Task: estimate the r²SCAN+rVV10 result for CsHgPaBr6 (space group P-31c).
Answer: calculated lowest direct bandgap 1.15 eV and calculated Eg^SOC 1.03 eV

Q: What does HSE06 give for Sr2YGaS5 (space group Cmc21)?
A: The calculated lowest direct bandgap is 2.85 eV and the calculated Eg^SOC is 2.84 eV.

Q: What does HSE06 give for Sr4MgSi2N6 (space group Fddd)?
A: The calculated lowest direct bandgap is 3.30 eV and the calculated Eg^SOC is 3.07 eV.

Task: estimate the r²SCAN+rVV10 result for CsKSiTeSe2 (space group P-1).
Answer: calculated lowest direct bandgap 1.63 eV and calculated Eg^SOC 1.53 eV

Q: What does HSE06 give for C3H6AuIN2S (space group P21/c)?
A: The calculated lowest direct bandgap is 3.62 eV, the calculated Eg^SOC is 3.39 eV and the calculated lowest direct bandgap including spin-orbit interaction is 3.42 eV.

Q: What does HSE06 give for TiI2Cl (space group Amm2)?
A: The calculated lowest direct bandgap is 2.23 eV and the calculated Eg^SOC is 2.19 eV.

Q: What does HSE06 give for Ce2Cl5F2 (space group Cmmm)?
A: The calculated lowest direct bandgap is 0.26 eV.

Task: estimate the HSE06 result for Li2TaVS4 (space group P-6m2).
Answer: calculated lowest direct bandgap 0.32 eV

Q: What does HSE06 give for SrCa7Mn6Al2O20 (space group P1)?
A: The calculated lowest direct bandgap is 2.22 eV.

Task: estimate the HSE06 result for In4Sb3As (space group P-43m).
Answer: calculated lowest direct bandgap 0.23 eV and calculated Eg^SOC 0.00 eV

Q: What does HSE06 give for CeMgSbN (space group P4/nmm)?
A: The calculated lowest direct bandgap is 0.77 eV.

Task: estimate the HSE06 result for Cs6AuH3Br2 (space group C2/m).
Answer: calculated lowest direct bandgap 3.25 eV, calculated Eg^SOC 3.20 eV and calculated lowest direct bandgap including spin-orbit interaction 3.20 eV

Q: What does HSE06 give for Ca2AuAs (space group Fm-3m)?
A: The calculated lowest direct bandgap is 0.38 eV, the calculated Eg^SOC is 0.15 eV and the calculated lowest direct bandgap including spin-orbit interaction is 0.15 eV.

Task: estimate the HSE06 result for Ba2Mn2PO3F7 (space group P21/c).
Answer: calculated lowest direct bandgap 5.34 eV

Q: What does HSE06 give for (CH3NH3)2KRuBr6 (space group P-3m1)?
A: The calculated lowest direct bandgap is 2.05 eV.

Q: What does r²SCAN+U+rVV10 give for CsMo2Br7 (space group I41/amd)?
A: The calculated lowest direct bandgap is 2.17 eV.

Task: estimate the HSE06 result for GdRhTe (space group F-43m).
Answer: calculated lowest direct bandgap 0.98 eV

Q: What does HSE06 give for Ni2MnGeO6 (space group R3)?
A: The calculated lowest direct bandgap is 2.79 eV.

Q: What does GW (G0W0@r²SCAN) give for BiScTe3 (space group R3m)?
A: The calculated lowest direct bandgap is 1.45 eV, the QP renormalization factor Z_VBM is 0.76 and the Z(CBM) is 0.74.

Task: estimate the HSE06 result for LiGaSiO4 (space group R3).
Answer: calculated lowest direct bandgap 6.15 eV and calculated Eg^SOC 6.14 eV

Q: What does HSE06+D3 give for TlAg2NbSe4 (space group I-42m)?
A: The calculated lowest direct bandgap is 0.76 eV, the calculated Eg^SOC is 0.75 eV, the density is 6.28 g/cc and the energy above the lowest-energy combination of other phases is 145 meV/atom.

Task: estimate the HSE06 result for CaYMo2O6 (space group Pm).
Answer: calculated lowest direct bandgap 1.47 eV

Task: estimate the HSE06 result for CsKSrSi4 (space group P213).
Answer: calculated lowest direct bandgap 2.31 eV and calculated Eg^SOC 2.31 eV

Q: What does HSE06 give for NaPa(AsO4)2 (space group I-4m2)?
A: The calculated lowest direct bandgap is 4.74 eV, the calculated Eg^SOC is 4.50 eV and the calculated lowest direct bandgap including spin-orbit interaction is 4.58 eV.

Q: What does r²SCAN+U+rVV10 give for Ni6O5(OH)2 (space group R-3m)?
A: The calculated lowest direct bandgap is 3.55 eV.

Task: estimate the HSE06 result for RbAsF4 (space group P21).
Answer: calculated lowest direct bandgap 6.23 eV and calculated Eg^SOC 6.19 eV

Q: What does HSE06 give for C4H10CdN6OS2 (space group P2/c)?
A: The calculated lowest direct bandgap is 5.05 eV and the calculated Eg^SOC is 4.88 eV.

Q: What does mBJ give for tetragonal barium tungstate (on the r2SCAN structure)?
A: The calculated lowest direct bandgap is 5.81 eV.

Task: estimate the HSE06 result for SrMgCl4 (space group I41/a).
Answer: calculated lowest direct bandgap 6.70 eV

Task: estimate the HSE06 result for RaPtPoO6 (space group P312).
Answer: calculated lowest direct bandgap 2.67 eV, calculated Eg^SOC 2.11 eV and calculated lowest direct bandgap including spin-orbit interaction 2.44 eV

Task: estimate the HSE06 result for Na6BaI8 (space group Fm-3m).
Answer: calculated lowest direct bandgap 4.57 eV

Q: What does HSE06 give for lead(II) oxide (PbO) (space group P4/nmm)?
A: The calculated lowest direct bandgap is 2.97 eV and the calculated Eg^SOC is 2.19 eV.
Experimentally, it has a smallest direct gap of 2.84 eV (300 K, optical absorption) and a band gap of 1.92 eV (α-PbO litharge, tetragonal).